Pt2 Si1 [I4/mmm], at 3 GPa / r2SCAN / minimum optical phonon frequency ω_min at the Γ point (imaginary modes negative): 141.5 cm^-1 / ab-plane electron-phonon resistivity at 300 K: 4.480 micro-ohm cm / c-axis electron-phonon resistivity at 300 K: 3.409 micro-ohm cm / λ: 0.265 / mean free path of electrons at 300 K: 37.32 nm [measured: Pt2 Si1 (I4/mmm): resistivity = 35.2 μΩ cm (film, 295 K, four-point probe)]
Ag1 Al2 Cu1 [Pmm2] / MACE-MPA-0 (machine-learned potential) / minimum optical phonon frequency ω_min at the Γ point (imaginary modes negative): 91.87 cm^-1